{"formula": "HfCo", "sg": "Immm", "xc": "r2SCAN", "enthalpy of formation [eV per atom]": -0.30, "lab value": "HfCo (Pm-3m): formation enthalpy -85.6 kJ/mol (298 K, direct synthesis calorimetry)"}
{"formula": "Cu4RhMg", "sg": "F-43m", "xc": "r2SCAN", "nearest-neighbour spacing d(Cu–Cu) [Å]": 2.39, "dNN(Mg–Cu) [Å]": 2.80, "dNN(Rh–Cu) [Å]": 2.80}
{"formula": "MoIn6O12", "sg": "R-3", "xc": "r2SCAN", "indium electric field gradient (Vzz) [×10²¹ V/m²]": -14.4, "EFG asymmetry parameter η at the In site": 0.62, "abs(CQ) for In [MHz]": 268, "highest-frequency In NQR line [MHz]": 43.3, "molybdenum electric field gradient (Vzz) [×10²¹ V/m²]": 3.24, "EFG asymmetry parameter η at the Mo site": 0.00}
{"formula": "Nb2V3Si4", "sg": "P21/c", "xc": "r2SCAN", "N_4d(EF) of Nb in states/(eV·Nb atom)": 0.81, "N_3d(EF) of V in states/(eV·V atom)": 1.30, "N_3p(EF) of Si in states/(eV·Si atom)": 0.085}
{"formula": "Hf2TaNbO8", "sg": "Cmm2", "case": "(010) surface, 10.2 Å film", "xc": "HSE12s", "remark": "doubtful: it includes the strain energy of another functional's geometry", "surface formation energy [J/m²]": 0.90}
{"formula": "LaF3", "sg": "P6_3cm", "xc": "r2SCAN", "highest linear electro-optical (Pockels) coefficient [pm/V]": 0.56, "largest EO figure of merit n³r [pm/V]": 2.55, "largest electro-optic n³r normalised to the permittivity along the field [pm/V]": 0.18}
{"formula": "Cr2BaAs2", "sg": "I4/mmm", "xc": "r2SCAN", "As 4p orbital occupancy per atom": 4.2, "mean energy of the filled arsenic 4p states measured from the Fermi level [eV]": -2.99}
{"formula": "K2Au7Cd12", "sg": "P-6", "xc": "r2SCAN, harmonic", "highest phonon frequency calculated with r2SCAN [cm^-1]": 150, "r2SCAN frequency of the softest cell-doubling mode (imaginary shown as negative) [cm^-1]": 13, "upper bound over lower bound of the lowest forbidden phonon frequency range (DFT-r2SCAN, 1 if there is none)": 1, "one-dimensional root-mean-square displacement of gold at 0 K from r2SCAN [Å]": 0.04067, "centroid of the Au-projected phonon DOS calculated with r2SCAN [cm^-1]": 71, "mean force constant of Au (r2SCAN) [N/m]": 74}
{"formula": "Pt3NiSr2Si4", "sg": "P-4m2", "xc": "r2SCAN", "bulk elastic modulus [GPa]": 119}
{"formula": "DyPt2Si2", "sg": "P4/nmm", "xc": "r2SCAN", "mass density [g/cc]": 11.84, "energy above the lowest-energy combination of other phases [meV per atom]": -61, "DOS(EF) [per eV per atom]": 0.44}
{"formula": "CdLiNaO2", "sg": "P3m1", "case": "(11-20)-plane biaxial strain: -3%", "xc": "PBEsol", "strain energy [meV per atom]": 8.908, "half-trace of the in-plane stress tensor (compression negative) [GPa]": -3.997}
{"formula": "RhRu2Zr3", "sg": "P4/mmm", "xc": "r2SCAN", "rigidity modulus [GPa]": 67.9, "Young modulus [GPa]": 182, "Poisson's coefficient ν": 0.34, "mass density [g/cc]": 9.20, "bulk modulus [GPa]": 187, "universal elastic anisotropy (AU)": 0.16}
{"formula": "GeAs4Se8", "sg": "F-43m", "xc": "r2SCAN and r2SCAN+rVV10", "static k value": 29.5}
{"formula": "C8H5F", "sg": "P2_1", "xc": "r2SCAN+rVV10", "density-of-states mass of conduction electrons [mₑ]": 6.7, "conduction band effective density of states Nc at 300 K [cm^-3]": 4.3e+20, "ΔE to next CB [eV]": 0.00, "hole effective mass [mₑ]": 4.2, "m*_DOS,h [mₑ]": 6.6, "hole effective density of states (Nv) at 300 K [cm^-3]": 4.2e+20}
{"formula": "IrMo2Si3", "sg": "P4/mmm", "xc": "PBEsol", "resistivity–mean free path product in the basal plane [10⁻¹⁶ Ω m²]": 6.807, "ρ0λ along c [10⁻¹⁶ Ω m²]": 9.808, "isotropic Poisson ratio (VRH)": 0.381, "polycrystalline longitudinal sound velocity [km/s]": 5.833, "polycrystalline shear wave velocity [km/s]": 2.558, "Debye temperature derived from elastic moduli [K]": 361.8}
{"formula": "Er-211 (CuEr2BaO5)", "xc": "revPBE", "remark": "4f moments left out", "spin contribution to the Cu magnetic moment [μ_B]": 0.54}